Simulation summary

Q: What does r²SCAN give for PdNi₆Cr₂ in No. 12?
A: The elastic constant (C11) is 303 GPa, the elastic constant (C12) is 152 GPa, the elastic constant (C13) is 110 GPa, the elastic constant (C22) is 258 GPa, the elastic constant (C23) is 154 GPa and the elastic constant (C33) is 304 GPa.

Q: What does r2SCAN+U give for V₅MnO₁₂ in No. 5?
A: The energy above hull is 40 meV/atom and the density is 3.38 g/cm³.

Task: estimate the r2SCAN + spin-orbit coupling result for PdNi₁₅Co₄ in No. 123.
Answer: magnetic anisotropy constant -1.13 MJ/m³, magnetic anisotropy energy -0.081 meV per magnetic atom and spin magnetisation 1.04 T

Q: What does r2SCAN + spin-orbit coupling give for electrons in CsLiMoO4 in F-43m?
A: The Seebeck coefficient at 900 K (doping 1e+18 per cm³) is -827 μV/K, the Seebeck coefficient at 900 K (doping 1e+19 per cm³) is -629 μV/K, the Seebeck coefficient at 900 K (doping 1e+20 per cm³) is -430 μV/K and the Seebeck coefficient at 900 K (doping 1e+21 per cm³) is -232 μV/K.

In the lab, MoUO6 (P21/c) shows a volume of 16.21 Å³/atom (diffraction).
Q: What does r²SCAN give for MoUO₆ in No. 14?
A: The volume is 16.6 Å³ per atom.

Q: What does r2SCAN+rVV10 give for amorphous Si34Ti7Te59 oxide (remark: a learned potential made the glass)?
A: The harmonic heat capacity (100 K) is 0.199 J/(g K), the harmonic heat capacity (150 K) is 0.285 J/(g K), the harmonic heat capacity (200 K) is 0.351 J/(g K), the harmonic heat capacity (250 K) is 0.403 J/(g K), the harmonic heat capacity (300 K) is 0.444 J/(g K) and the harmonic heat capacity (400 K) is 0.500 J/(g K).

Q: What does r2SCAN with the gap of HSE06, with independent particles give for gamma-BeLi₂SiO₄?
A: The highest principal refractive index at 1310 nm is 1.61.

Task: estimate the r²SCAN result for CaC₄O₄ in No. 141.
Answer: shear modulus 18.8 GPa, Young's modulus 51.5 GPa, Poisson ratio 0.37, density 2.08 g/cm³, hydrostatic bulk modulus 65.0 GPa and universal anisotropy index 9.4

Task: estimate the r²SCAN result for Ti4InSiN2 in P-6m2.
Answer: states at the Fermi level 0.52 per eV per atom

Q: What does r2SCAN+rVV10 give for PbRb₂P₂S₆ in No. 166?
A: The energy above hull is 73 meV/atom, the cohesive energy is 3.55 eV/atom, the density is 3.41 g/cm³ and the formation energy with spin-orbit coupling is -0.771 eV/atom.

Q: What does r²SCAN give for Tl2Cu3(SeO3)6 in P-1?
A: The distance to the next valence band of its spin is 0.01 eV.

Q: What does r²SCAN give for Ga₂Ir₇La₃ in No. 166?
A: The unscreened plasma energy of free electrons is 2.08 eV, the lowest plasmon is 12.96 eV, the plasmonic quality −ε1/ε2 at 633 nm is 0.25, the sunlight absorbed by an opaque piece is 37 %, the daylight through a 10 nm film is 18 % and the width of hyperbolic range is 0.00 eV.

Q: What does r2SCAN+rVV10 and r2SCAN give for Zn₂TeSe in No. 115?
A: The largest shear thickness coupling k2 is 0.0 %, the largest clamped film e31f is 0.03 C/m² and the largest harvesting figure is 0 GPa.

Task: estimate the SevenNet-0 (machine-learned potential) result for CdAgCsSe₂ in No. 67.
Answer: formation energy -0.71 eV per atom

Task: estimate the r2SCAN with HSE06 band edges result for antisite Sr on the Sc sublattice in GaScSr₂S₅ in No. 36 (defect formation energy minimized over growth conditions) (remark: further charges may be stable).
Answer: formation energy with Fermi level in mid gap 0.77 eV

Task: estimate the r²SCAN result for Ag5Zn2Sn in Immm.
Answer: states at the Fermi level per eV per atom of its element (Ag 4d) 0.038, states at the Fermi level per eV per atom of its element (Zn 3d) 0.005, states at the Fermi level per eV per atom of its element (Sn 5s) 0.14 and states at the Fermi level per eV per atom of its element (Sn 5p) 0.46